DFT results

crystal & space group & system & theory & result & experimental value \\
\hline
CaCu5-type Co$_5$Y & - & - & PBEsol+DMFT at 600 K with a fixed double counting, paramagnetic & E$_g$ (DMFT, paramagnetic) 0.0 eV; DFT+DMFT mass enhancement factor 2.2; Sommerfeld constant per formula unit calculated within DMFT 88.5 mJ/(mol K²); maximum DMFT instantaneous local moment √⟨m_z²⟩ 1.58 μB; largest long-time local moment (z component, paramagnetic DMFT) 0.8 μB & - \\
CaCs$_2$I$_4$ & I4/mmm & - & r²SCAN+rVV10 & ΔH$_f$ -1.8 eV atom⁻¹ & - \\
InAlN2 & R3m & +3% biaxial strain in the (0001) plane, other dimensions held & revPBE+D3(BJ) & calculated minimum direct band gap 0.913 eV & Al0.5In0.5N (alloy, wurtzite, P63mc): optical gap 2.56 eV (film, sputtered on sapphire, degenerate n-type 10^20-10^21 cm-3, Burstein-Moss shifted) \\
MgAgAs-type SnAuSc & - & external pressure of 1 GPa & PET-OMat-S (machine-learned potential) & directionally averaged lattice thermal conductivity κ$_L$ at room temperature 8.546 W m-1 K-1; Tr(κ$_L$)/3 at room temperature with zero isotopic mass variance 8.610 W m-1 K-1 & SnAuSc (F-43m) at ambient pressure: thermal conductivity 11 W/(m K) (polycrystal, 295 K, less the electrons' part, flash diffusivity with Dulong-Petit heat capacity) \\